Calculated properties

Al2La3Ni4 (C2/m, monoclinic) | DFT-r2SCAN | stiffness coefficient c46: 2.0 GPa
CrHfNb (Imma, orthorhombic) | DFT-r2SCAN | stiffness coefficient c11: 204 GPa | stiffness coefficient c12: 85.8 GPa | stiffness coefficient c13: 81.1 GPa | stiffness coefficient c22: 218 GPa | stiffness coefficient c23: 108 GPa | stiffness coefficient c33: 170 GPa
ordered Hf0.5Ti2.5In2 (P4/mmm, tetragonal) | DFT-r2SCAN | stiffness coefficient c11: 204 GPa | stiffness coefficient c12: 38.3 GPa | stiffness coefficient c13: 65.9 GPa | stiffness coefficient c33: 159 GPa | stiffness coefficient c44: 81.2 GPa | stiffness coefficient c66: 36.2 GPa
HfO6Sr4 (R-3c, rhombohedral) | DFT-r2SCAN | stiffness coefficient c11: 149 GPa | stiffness coefficient c12: 66.4 GPa | stiffness coefficient c13: 52.6 GPa | stiffness coefficient c33: 241 GPa | stiffness coefficient c44: 53.7 GPa | stiffness coefficient c14: 7.3 GPa
CoCu2PdSc4 (R-3m, rhombohedral) | DFT-r2SCAN | stiffness coefficient c11: 161 GPa | stiffness coefficient c12: 73.6 GPa | stiffness coefficient c13: 67.7 GPa | stiffness coefficient c33: 161 GPa | stiffness coefficient c44: 40.5 GPa | stiffness coefficient c14: -7.8 GPa
As2CY6 (P21/c, monoclinic) | DFT-r2SCAN | stiffness coefficient c46: -0.4 GPa
O8TiZn4Zr (C2/m, monoclinic) | DFT-r2SCAN | stiffness coefficient c11: 265 GPa | stiffness coefficient c12: 126 GPa | stiffness coefficient c13: 121 GPa | stiffness coefficient c22: 244 GPa | stiffness coefficient c23: 109 GPa | stiffness coefficient c33: 302 GPa
Cu2Ir2Si4Y3 (Immm, orthorhombic) | DFT-r2SCAN | stiffness coefficient c11: 218 GPa | stiffness coefficient c12: 87.3 GPa | stiffness coefficient c13: 85.1 GPa | stiffness coefficient c22: 277 GPa | stiffness coefficient c23: 79.7 GPa | stiffness coefficient c33: 249 GPa
Ca2PtRhSn4 (Amm2, orthorhombic) | DFT-r2SCAN | stiffness coefficient c44: 32.8 GPa | stiffness coefficient c55: 33.4 GPa | stiffness coefficient c66: 63.9 GPa
zircon-type O4TmV | DFT-r2SCAN | stiffness coefficient c11: 279 GPa | stiffness coefficient c12: 57.2 GPa | stiffness coefficient c13: 94.9 GPa | stiffness coefficient c33: 338 GPa | stiffness coefficient c44: 51.8 GPa | stiffness coefficient c66: 22.6 GPa; vs lab value: C66 16 GPa (quoted from Melcher)
La5SbSi2 (I4/mcm, tetragonal) | DFT-r2SCAN | stiffness coefficient c11: 107 GPa | stiffness coefficient c12: 33.9 GPa | stiffness coefficient c13: 35.1 GPa | stiffness coefficient c33: 61.4 GPa | stiffness coefficient c44: 23.2 GPa | stiffness coefficient c66: 24.4 GPa
chalcopyrite AgGaS2 | DFT-r2SCAN | stiffness coefficient c11: 90.2 GPa | stiffness coefficient c12: 60.0 GPa | stiffness coefficient c13: 59.5 GPa | stiffness coefficient c33: 79.2 GPa | stiffness coefficient c44: 24.0 GPa | stiffness coefficient c66: 33.0 GPa; vs lab value: C11 87.9 GPa (chalcopyrite, Brillouin scattering), C12 58.4 GPa (chalcopyrite, Brillouin scattering), C13 59.2 GPa (tetragonal, single crystal, 298 K), C33 75.8 GPa (tetragonal, single crystal, 298 K), C44 24.1 GPa (chalcopyrite, Brillouin scattering), C66 30.8 GPa (chalcopyrite, Brillouin scattering)
CoNi2Sc8 (C2/m, monoclinic) | DFT-r2SCAN | stiffness coefficient c44: 33.8 GPa | stiffness coefficient c55: 26.9 GPa | stiffness coefficient c66: 33.8 GPa | stiffness coefficient c15: -0.7 GPa | stiffness coefficient c25: 2.1 GPa | stiffness coefficient c35: -4.4 GPa
Y2Ni2Pt (Immm) | DFT-r2SCAN | stiffness coefficient c44: 17.5 GPa | stiffness coefficient c55: 14.0 GPa | stiffness coefficient c66: 57.0 GPa
Au2BaSe4Sn (C2221, orthorhombic) | r2SCAN+rVV10 | stiffness coefficient c44: 9.1 GPa | stiffness coefficient c55: 19.8 GPa | stiffness coefficient c66: 16.0 GPa
Ag2Au9In (P4/mmm, tetragonal) | DFT-r2SCAN | stiffness coefficient c11: 152 GPa | stiffness coefficient c12: 127 GPa | stiffness coefficient c13: 129 GPa | stiffness coefficient c33: 150 GPa | stiffness coefficient c44: 23.6 GPa | stiffness coefficient c66: 22.9 GPa
Mg4Mo2O9 (C2/c, monoclinic) | r2SCAN+U | stiffness coefficient c11: 294 GPa | stiffness coefficient c12: 117 GPa | stiffness coefficient c13: 93.0 GPa | stiffness coefficient c22: 268 GPa | stiffness coefficient c23: 86.3 GPa | stiffness coefficient c33: 255 GPa
AuPdV (C2/c, monoclinic) | DFT-r2SCAN | stiffness coefficient c46: -20.7 GPa
Ga3PSe3 (Pmn21, orthorhombic) | DFT-r2SCAN | stiffness coefficient c44: 33.5 GPa | stiffness coefficient c55: 38.6 GPa | stiffness coefficient c66: 14.0 GPa
In2S4Sr (Cccm, orthorhombic) | r2SCAN+rVV10 | stiffness coefficient c44: 19.3 GPa | stiffness coefficient c55: 16.3 GPa | stiffness coefficient c66: 20.3 GPa
TiSnSe (P4/nmm) | DFT-r2SCAN | stiffness coefficient c11: 164 GPa | stiffness coefficient c12: 66.8 GPa | stiffness coefficient c13: 44.4 GPa | stiffness coefficient c33: 194 GPa | stiffness coefficient c66: 70.4 GPa
B2Eu3Pt7 (R-3m, rhombohedral) | DFT-r2SCAN | stiffness coefficient c11: 264 GPa | stiffness coefficient c12: 103 GPa | stiffness coefficient c13: 96.6 GPa | stiffness coefficient c33: 262 GPa | stiffness coefficient c44: 52.4 GPa | stiffness coefficient c14: 7.0 GPa
K3Se4Ta (Pnma, orthorhombic) | r2SCAN+rVV10 | stiffness coefficient c11: 37.2 GPa | stiffness coefficient c12: 15.5 GPa | stiffness coefficient c13: 10.2 GPa | stiffness coefficient c22: 26.6 GPa | stiffness coefficient c23: 13.0 GPa | stiffness coefficient c33: 31.8 GPa
N8NbY3Zr3 (R-3m, rhombohedral) | DFT-r2SCAN | stiffness coefficient c11: 399 GPa | stiffness coefficient c12: 105 GPa | stiffness coefficient c13: 105 GPa | stiffness coefficient c33: 384 GPa | stiffness coefficient c44: 141 GPa | stiffness coefficient c14: -11.9 GPa
SrY5 (Amm2) | DFT-r2SCAN | stiffness coefficient c11: 67.0 GPa | stiffness coefficient c12: 14.8 GPa | stiffness coefficient c13: 15.9 GPa | stiffness coefficient c22: 68.9 GPa | stiffness coefficient c23: 23.1 GPa | stiffness coefficient c33: 66.2 GPa
NaMn2O4 (Pnma) | r2SCAN+U | stiffness coefficient c11: 241 GPa | stiffness coefficient c12: 59.1 GPa | stiffness coefficient c13: 56.0 GPa | stiffness coefficient c22: 384 GPa | stiffness coefficient c23: 73.7 GPa | stiffness coefficient c33: 145 GPa
C6H20BGaO (P-1, triclinic) | r2SCAN+rVV10 | stiffness coefficient c24: 0.0 GPa | stiffness coefficient c25: 0.7 GPa | stiffness coefficient c26: 1.3 GPa | stiffness coefficient c34: -0.2 GPa | stiffness coefficient c35: 0.8 GPa | stiffness coefficient c36: -0.5 GPa
As5Nb4Rh5 (I-4, tetragonal) | DFT-r2SCAN | stiffness coefficient c16: -13.4 GPa
LaAg2Al4Si (P4/nmm) | DFT-r2SCAN | stiffness coefficient c11: 133 GPa | stiffness coefficient c12: 63.9 GPa | stiffness coefficient c13: 68.1 GPa | stiffness coefficient c33: 157 GPa | stiffness coefficient c44: 57.7 GPa | stiffness coefficient c66: 62.4 GPa
Mg3Hf2In3 (Pmmm) | DFT-r2SCAN | stiffness coefficient c44: 57.8 GPa | stiffness coefficient c55: 59.6 GPa | stiffness coefficient c66: 58.6 GPa
In2GaAlS6 (C2/c) | DFT-r2SCAN | stiffness coefficient c44: 22.1 GPa | stiffness coefficient c55: 21.7 GPa | stiffness coefficient c66: 28.2 GPa | stiffness coefficient c15: 5.0 GPa | stiffness coefficient c25: 13.9 GPa | stiffness coefficient c35: 6.8 GPa
Ca2Ga3InPt2 (Cm, monoclinic) | DFT-r2SCAN | stiffness coefficient c46: 2.5 GPa